1. millerite (NiS): B3LYP volume 15.6 Å³ per atom [experiment: volume = 13.96 Å³/atom (diffraction)]
2. triclinic Er(IO3)3·2H2O [P-1]: r2SCAN+rVV10 volume 12.2 Å³ per atom
3. orthorhombic BaO5Ti2 [Pnma], ε_[010] = +1.6%, uniaxial: DFT (r2SCAN) volume 13.8 Å³ per atom [experiment: unstrained BaO5Ti2 (C2): volume = 12.70 Å³/atom (293 K, diffraction)]
4. beta-Be3N2, biaxially strained by -1.2% in the (0001) plane: PET-OMAD-S (machine-learned potential) volume 6.6 Å³ per atom [experiment: unstrained Be3N2 (Ia-3): volume = 6.75 Å³/atom (diffraction)]
5. monoclinic Al2BaO4 [C2]: vdW-DF3-opt2 (remark: doubtful) volume 15.0 Å³ per atom [experiment: Al2BaO4 (P6322): volume = 14.88 Å³/atom (diffraction)]
6. trigonal F6NiRh [P312]: r2SCAN+U volume 11.5 Å³ per atom
7. rhombohedral Br8CdCs3Rb3 [R-3m]: r2SCAN+rVV10 volume 44.1 Å³ per atom
8. monoclinic AuSb2Sn4 [C2/m]: r2SCAN+rVV10 volume 28.6 Å³ per atom
9. triclinic Cl6HgMo [P-1]: r2SCAN+U+rVV10 volume 25.7 Å³ per atom
10. trigonal PbSe2TeZn2 [P3m1]: DFT (r2SCAN) volume 29.2 Å³ per atom
11. RbK2US4 [P2/m]: r2SCAN+rVV10 volume 29.2 Å³ per atom
12. trigonal Mg3Se5Sn3Te [P3m1]: DFT-PBEsol volume 32.0 Å³ per atom
13. triclinic In2S3Si [P-1]: r2SCAN+rVV10 volume 25.1 Å³ per atom
14. α-HgS, biaxially strained by -1.6% in the (11-20) plane: PBEsol+D3 volume 19.9 Å³ per atom [experiment: unstrained HgS (P3221): volume = 23.55 Å³/atom (diffraction)]
15. rhombohedral ordered In0.25Ga0.5Al0.25As [R3m]: GFN1-xTB (tight binding) volume 23.7 Å³ per atom
16. cubic perovskite CaO3Zr: HSEsol volume 13.6 Å³ per atom [experiment: volume = 12.99 Å³/atom (diffraction)]
17. tetragonal W2Zr3 [I4/mmm]: rMS-RPBEl volume 19.7 Å³ per atom
18. monoclinic NbPtS2Se2 [Cm]: r2SCAN+D3(BJ) volume 20.6 Å³ per atom
19. monoclinic CS2Sc6 [P2_1/c]: DFT (r2SCAN) volume 18.7 Å³ per atom
20. PbSi3Ge4 [R3m], -2.25% biaxial strain in the (0001) plane: PET-MAD-S 1.6 (machine-learned potential) volume 23.0 Å³ per atom
21. tetragonal CuLa4Sb4 [P-4m2]: DFT (r2SCAN) volume 31.8 Å³ per atom
22. hexagonal Au3Pd2Sr3 [P-62m]: DFT (r2SCAN) volume 24.5 Å³ per atom
23. rhombohedral Ca2IO6Sc [R3]: DFT-PBEsol volume 13.1 Å³ per atom
24. Rb3Hg2NiF9 [P-3m1]: r2SCAN+U volume 16.7 Å³ per atom
25. orthorhombic Pt3Sc2Si2 [Pbam]: DFT (r2SCAN) volume 16.0 Å³ per atom [experiment: volume = 15.87 Å³/atom (298 K, diffraction)]
26. P4N4Br8 [P42/n]: r2SCAN+rVV10 volume 24.1 Å³ per atom [experiment: volume = 24.20 Å³/atom (diffraction)]
27. monoclinic Ta2Te6V [C2/m]: r2SCAN+rVV10 volume 28.0 Å³ per atom
28. In(SeO3)F [P21/m]: DFT (r2SCAN) volume 15.0 Å³ per atom
29. orthorhombic Fe7Ni5 [Cmmm]: DFT (r2SCAN) volume 11.4 Å³ per atom
30. tetragonal BrFK [I4/mmm]: DFT (r2SCAN) volume 23.8 Å³ per atom
31. rhombohedral LaSeSnY [R3m]: OFR2 volume 28.7 Å³ per atom
32. monoclinic S2Se2V5 [C2/m]: hybrid DFT (HSE06) volume 14.4 Å³ per atom